LiAlO2 (P41212) by DFT-r2SCAN => average volume per atom 10.4 Å^3/atom; vs experiment: volume = 10.52 Å³/atom (diffraction)
Na$_2$SnO$_2$ (No. 14) by r²SCAN+rVV10 => average volume per atom 16.0 Å^3/atom
ThBe$_2$Ge$_2$ (No. 164) by DFT-r2SCAN => average volume per atom 18.6 Å^3/atom
Mn$_4$Pd$_9$O$_{26}$ (No. 10) by r²SCAN+U => average volume per atom 11.5 Å^3/atom
CuAl6 (R-3) by DFT-r2SCAN => average volume per atom 15.3 Å^3/atom
Li$_3$AlS$_3$ (No. 5) by r²SCAN+rVV10 => average volume per atom 17.8 Å^3/atom
KSCl$_6$ (No. 166) by DFT-r2SCAN => average volume per atom 25.6 Å^3/atom
Pb$_2$MnTeO$_6$ (No. 225) by DFT-r2SCAN => average volume per atom 13.2 Å^3/atom
Ir$_3$Rh (No. 221) by DFT-PBE => average volume per atom 14.3 Å^3/atom
ilmenite CdSnO3 (R-3) by DFT-r2SCAN => average volume per atom 13.0 Å^3/atom
CeMn₂SiN (Cmcm) by DFT-r2SCAN => average volume per atom 15.1 Å^3/atom
Co$_2$(CO$_3$)Br$_2$ (No. 5) by r²SCAN+rVV10 => average volume per atom 16.1 Å^3/atom